compound	symmetry	case	functional	remark	result	observed
rhombohedral RbBiS2	R3m	-	HSE06	-	calculated energy band gap 2.00 eV	RbBiS2 (R-3m): band gap 1.36 eV (300 K, thermal gap)
triclinic C18H18SiSn	P-1	-	r2SCAN+rVV10	-	tin electric field gradient (V_zz) 2.81 ×10²¹ V/m²; asymmetry parameter η of the Sn EFG tensor 0.76; silicon electric field gradient (V_zz) 1.11 ×10²¹ V/m²; asymmetry parameter η of the Si EFG tensor 0.89	-
orthorhombic Ti5Pt6Al	Cmmm	-	r2SCAN	-	occupation n_3d per Ti atom 2.9; Ti 3d-band center vs. E_F (occupied states) -2.26 eV; occupation n_5d per Pt atom 8.9; Pt 5d-band center vs. E_F (occupied states) -4.27 eV; occupation n_3p per Al atom 2.5; Al 3p-band center vs. E_F (occupied states) -4.16 eV	-
monoclinic NaSeO2Br	P2_1/m	-	r2SCAN	-	formation enthalpy -1.09 eV atom⁻¹	-
Sc2GeSe4	Fd-3m	F on Se's site	r2SCAN+rVV10 with HSE06 band edges	-	donor level (+/0) above E_v 1.22 eV; donor level (+/0) below E_c 0.03 eV	-
CaY2ZrN4	P2/m	-	r2SCAN	-	interband contribution to ε_2 at 3 eV 5.3; interband contribution to ε_2 at 5 eV 4.2	-
rhombohedral Sr2HgI4	R-3m	-	r2SCAN+rVV10	-	energy separation ΔE to the next valence band 0.71 eV	-
triclinic Li6V5O12	P1	-	r2SCAN+U	-	formation enthalpy -2.45 eV atom⁻¹	-
tetragonal MgF2(100)/rutile IrO2(100) interface	-	-	r2SCAN+rVV10	an idealized interface; this method failed its lab check	relaxed-ion A/C of the interface 2.4 m²/F; interface contribution to EOT (relaxed ions) 0.8 Å	-
monoclinic BaLi2HfSe3S	Cm	-	PBEsol	-	formation enthalpy -1.48 eV atom⁻¹	-
ZnRh2O4	Fd-3m	at 600 K	r2SCAN	-	frequency below which phonons contribute 50% of κ_L 80 cm⁻¹; frequency below which phonons contribute 90% of κ_L 216 cm⁻¹	-
tetragonal SrCr2C2	I4/mmm	+0.5% biaxial strain in the (001) plane	PBEsol+DMFT	-	largest local d moment surviving at long times in the paramagnet 0.552 μB; largest instantaneous d-shell moment m_inst 1.958 μB; quasiparticle mass enhancement 1.479	-
monoclinic Al4(P2S6)3	C2	-	r2SCAN	signs depend on the cell's orientation	d16 (SHG) -5.07 pm/V; d22 (SHG) 4.83 pm/V; d23 (SHG) -0.64 pm/V; d14 (SHG) -0.16 pm/V	-
tetragonal RaY2PdO5	P4/mbm	-	r2SCAN	-	energy above the convex hull 3 meV/atom; cohesive energy (E_coh) 6.02 eV atom⁻¹; density ρ 7.69 g/cm³; formation energy with SOC -2.911 eV atom⁻¹	-
trigonal ZnSbSe2S	P-3m1	-	r2SCAN+rVV10	-	V/N 24.4 Å3/atom	-
Y5Ru2Sn	I4/mcm	-	r2SCAN	-	occupation n_4d per Y atom 1.9; Y 4d-band center vs. E_F (occupied states) -1.91 eV; occupation n_4d per Ru atom 7.6; Ru 4d-band center vs. E_F (occupied states) -1.90 eV; occupation n_5s per Sn atom 1.4; Sn 5s-band center vs. E_F (occupied states) -7.65 eV	-
CdZn2S3	Cc	-	r2SCAN+rVV10	-	net spin moment 0.00 μB/atom	-
cubic ZrFe4Au	F-43m	-0.5% biaxial strain in the (001) plane	MACE-MPA-0 (machine-learned potential)	-	lowest ω_opt(Γ) (< 0 if imaginary) 97.72 cm⁻¹	-
tetragonal InB2N2P	I-4m2	-	r2SCAN	-	lowest ω_opt(Γ) (< 0 if imaginary) 162.1 cm⁻¹	-
monoclinic PbPuO5	C2/c	-	r2SCAN shifted to the HSE06 gap	-	calculated onset–gap separation (E_onset − E_gap) 0.00 eV; energy at which direct absorption first reaches 10 per micrometre 2.23 eV; optical absorption coefficient for vertical transitions at a wavelength of 589 nm 5.8 per μm; ideal solar cell efficiency for a 0.5 μm thick absorber with direct absorption only 24.8 %	-
orthorhombic MnCr3O8	Cmc2_1	-	r2SCAN+U	-	manganese electric field gradient (V_zz) -1.47 ×10²¹ V/m²; asymmetry parameter η of the Mn EFG tensor 0.49; Mn quadrupolar coupling magnitude 11.7 MHz; highest ν_NQR(Mn) 3.37 MHz	-
cubic Fr2NpCl6	Fm-3m	-	r2SCAN+rVV10 shifted to the HSE06 gap	-	energy at which direct absorption first reaches 10 per micrometre 5.12 eV; optical absorption coefficient for vertical transitions at a wavelength of 589 nm 0.00 per μm; ideal solar cell efficiency for a 0.5 μm thick absorber with direct absorption only 0.2 %	-
rock-salt LiF(100)/antifluorite Li2O(111), coincidence cell 2	-	-	r2SCAN+rVV10 with HSE06 band edges	-	valence-band edge of the film above that of the substrate -4.04 eV; conduction-band edge of the film above that of the substrate 1.15 eV	-
monoclinic PdF2	P2_1/c	no spin	r2SCAN	-	V/N 14.5 Å3/atom	PdF2 (P42/mnm): volume 13.87 Å³/atom (diffraction)
trigonal ordered PtTe0.25Se0.75	P3m1	-	vdW-DF3-opt2	-	density ρ 11.17 g/cm³; energy above the convex hull of competing phases 75 meV/atom; Fermi-level density of states 0.54 per eV per atom	-
Mg6CrS8	Fm-3m	at 300 K	r2SCAN	-	cutoff frequency for 50% of the phonon heat transport in 100 nm grains 109 cm⁻¹; cutoff frequency for 90% of the phonon heat transport in 100 nm grains 247 cm⁻¹	-
tetragonal HfO2(001)/orthorhombic InGaN2(100) [wurtzite (11-20)]	-	-	r2SCAN+rVV10 with HSE06 band edges	-	valence-band edge of the film above that of the substrate -2.03 eV; conduction-band edge of the film above that of the substrate 2.68 eV	-
monoclinic PtGeSeS2	C2/m	mobile electrons	r2SCAN with spin–orbit coupling	-	maximum S²σ/τ at 600 K 20 ×10¹⁰ W/(m K² s)	-
NbCo2Ni	R-3m	-	PBEsol+DMFT at 600 K with a fixed double counting	-	magnetic-ion contribution to the states at the poorer edge of the DMFT gap (0 if there is no gap or a wide band sets it) 0.00 %	-
monoclinic CsAlP2Se7	C2	-	HSE06	-	calculated smallest direct band-gap energy E_g,dir 2.43 eV; calculated band gap including spin-orbit coupling 2.41 eV	-
tetragonal Sr2RhCdN	P4/mmm	on the lattice of Sr2RhZnN	MACE-MPA-0 (machine-learned potential)	-	bulk modulus B_0 56 GPa	-
LiHgRhF6	P-31c	-	r2SCAN	-	V/N 12.8 Å3/atom	-